Simulation summary

1. CrPTeS3 (C2/m): r2SCAN+rVV10 shifted to the HSE06 gap refractive index in the long-wavelength limit 2.79, electronic dielectric constant 7.76, 589 nm refractive index 3.33, Δn(λ → ∞) 0.542, 589 nm birefringence 0.978, direct absorption onset at α = 1 μm⁻¹ 2.03 eV
2. LiMnOTe (Pmma): DFT-HSE06 calculated bandgap 0.0 eV
3. Ti7WN8(100) surface (Fm-3m): DFT-r2SCAN surface energy σ 1.4 J m-2
4. Nb2P4O15 (P-1): DFT-r2SCAN volume 14 Å3/atom [experiment: volume 13.70 Å³/atom (diffraction)]
5. Mg3GaN (Pm-3m): DFT-PBEsol lowest Γ-point phonon frequency excluding acoustic modes (imaginary reported as negative) 157.4 cm⁻¹, electron-phonon coupling strength λ 0.335, electron mean free path λ (300 K) 11.73 nm
6. Ca8N4Se (F-43m): DFT-HSE06 calculated bandgap 1.3 eV
7. Y3ScS6 (P21/m): r2SCAN+SOC ratio of electrical conductivity to relaxation time at 600 K without doping 1.4e-05 ×10¹⁸ per Ω m s, ratio of electrical conductivity to relaxation time at 900 K without doping 0.0016 ×10¹⁸ per Ω m s
8. VNi3Zn2 (P4/mmm): DFT-r2SCAN interband part of Im ε(ω) at a photon energy of 0.5 eV 62, interband part of Im ε(ω) at a photon energy of 0.75 eV 47, interband part of Im ε(ω) at a photon energy of 1 eV 46, interband part of Im ε(ω) at a photon energy of 1.25 eV 37, interband part of Im ε(ω) at a photon energy of 1.5 eV 29, interband part of Im ε(ω) at a photon energy of 2 eV 23
9. Ca6AgAl2 (Immm): DFT-r2SCAN worst-axis resistivity scaling figure of merit ρ0 × λ 42.7 ×10⁻¹⁶ Ω m², current spin polarization -18 %
10. AuSiTe (Pnma): r2SCAN+rVV10 per-atom electron population of the occupied Te(5p) states 4.2, occupied Te 5p band centre relative to EF -2.76 eV
11. LiCuSbO4 (Imma): r2SCAN+U onset of opposite-spin states below the top of the valence band 0.18 eV, spin splitting between the conduction band edges 0.15 eV
12. Au2CuSbSe4 (I-42m): r2SCAN+D4 ΔHf 0.0 eV atom⁻¹
13. Mn2O3 (R-3): DFT-r2SCAN net spin moment 0.0 μB per atom
14. Y8CS3 (R-3m): r2SCAN+rVV10 compression modulus 63 GPa
15. Ti3Rh4Cu (P4/mmm): DFT-r2SCAN elastic constant C11 310 GPa, elastic constant C12 130 GPa, elastic constant C13 188 GPa, elastic constant C33 243 GPa, elastic constant C44 85.1 GPa, elastic constant C66 11.0 GPa
16. YP5O14 (C2/c): DFT-r2SCAN Pugh ratio (K/G) 1.64, longitudinal elastic wave velocity (vl) 6.08 km/s, transverse acoustic velocity 3.52 km/s, mean sound velocity vm 3.91 km/s, TD 497 K, κL,min 1.3 W m-1 K-1